First-principles data

compound; symmetry; case; method; bulk resistivity at room temperature [μΩ-cm]; expt.
AlB2-type scandium diboride; -; shear strain of +1.5% between the [11-20] and [1-100] directions; r²SCAN; 9; unstrained ScB2 (P6/mmm): resistivity 55 μΩ cm
NbW; Pm-3m; -; r²SCAN; 5; -
tetragonal diplatinum silicide; -; under biaxial strain of -1.5% in the (001) plane; GGA-PBEsol; 4; Pt2Si (I4/mmm): resistivity 35.2 μΩ cm (film, 295 K, four-point probe)
WTaSi4; P4/mmm; -; r²SCAN; 15; -
rock-salt titanium nitride; Fm-3m; -; GGA-PBEsol; 14; resistivity 21.7 μΩ cm (fcc, 293 K)
beta-cobalt aluminide; -; -; r²SCAN; 3; resistivity 14 μΩ cm (295 K)
B11 AgTi; -; (001) plane strained biaxially by +3%, remaining dimensions unchanged; GGA-PBEsol; 11; -
PtCa2; Fm-3m; -; GGA-PBEsol; 12; -